Calculated properties

- monoclinic ZrO₂, C–Cl complex (C_O–Cl_O): HSE06 (remark: the host may rearrange around C_O–Cl_O(+7); C_O–Cl_O(+7) may not be converged; a level of C_O–Cl_O may be missing) transition level (7+/4+) above Ev 2.47 eV, transition level (7+/4+) below Ec 2.74 eV
- Al₅RhW₂ (P4/mmm), neutral Al vacancy (next to 8 Al and 4 W), 32-atom supercell, elemental reference states: MS-PBEl (remark: doubtful: it includes the strain energy of another functional's geometry) formation enthalpy 1.92 eV
- BaSiN2 (Cmce), (010) surface: r2SCAN+rVV10 surface semi-local DFT electron affinity (EA) -1.68 eV, VBM depth below vacuum (semi-local functional) 1.72 eV
- Cu₃K₂CsAs₂ (R3̄m): LDA direction-averaged hole mass mh (harmonic mean) 0.474 mₑ
- L10 PtFe (P4/mmm): EAM (force field) average volume per atom 12.8 Å3/atom [experimental value: volume = 13.70 Å³/atom (diffraction)]
- Mg5Ag6In (Immm): r²SCAN 11 component of the elastic stiffness tensor in Voigt notation 133 GPa, 12 component of the elastic stiffness tensor in Voigt notation 64.6 GPa, 13 component of the elastic stiffness tensor in Voigt notation 22.9 GPa, 22 component of the elastic stiffness tensor in Voigt notation 88.2 GPa, 23 component of the elastic stiffness tensor in Voigt notation 67.5 GPa, 33 component of the elastic stiffness tensor in Voigt notation 131 GPa
- Au₅PdK₃ (P3̄m1): r²SCAN net magnetic moment μ 0.00 Bohr magnetons per atom
- Chevrel phase Mo₆LiSe₈ (R3̄): r²SCAN (remark: the magnetic order is undecided) net magnetic moment μ 0.03 Bohr magnetons per atom
- CrPb₂F₇ (P2₁/c): r2SCAN+U bulk modulus 36 GPa
- Mg₂SbN (R3̄m): r²SCAN bulk modulus 80 GPa
- apatite-type Pb₅P₃O₁₂Br: r2SCAN shifted to the HSE06 gap + spin-orbit coupling refractive index perpendicular to the c axis at 589 nm 2.13, refractive index along the c axis at 589 nm 2.14
- MnSrC (P4/nmm): r2SCAN+rVV10 shear elastic modulus 35.2 GPa, Young's modulus (Y) 90.3 GPa, Poisson coefficient 0.28, ρ 4.70 g/cm3, bulk modulus (K) 65.5 GPa, AU 5.4
- GaSr₂BaO₄F (I4/mcm), for T = 300 K: r²SCAN upper cut-off frequency enclosing 50% of the integrated spectral thermal conductivity κ(ω) 59 cm⁻¹, upper cut-off frequency enclosing 90% of the integrated spectral thermal conductivity κ(ω) 216 cm⁻¹
- TiLuO₃Br (C2/m): r²SCAN net magnetic moment μ 0.00 Bohr magnetons per atom
- Fr2KAm2Si4O14 (Cmmm): r²SCAN calculated total gap width in the non-metallic spin channel 3.50 eV
- Cd₂GeSiP₄ (I4̄), Cd vacancy, multiplicity 2, Wyckoff letter c, fractional position 0, 0.5, 0.25: HSE06 (remark: further charges may be stable) transition level (4+/2+) above Ev 0.10 eV, transition level (4+/2+) below Ec 1.98 eV, transition level (2+/1−) above Ev 0.39 eV, transition level (2+/1−) below Ec 1.70 eV, double acceptor level (1−/2−) above Ev 0.57 eV, double acceptor level (1−/2−) below Ec 1.51 eV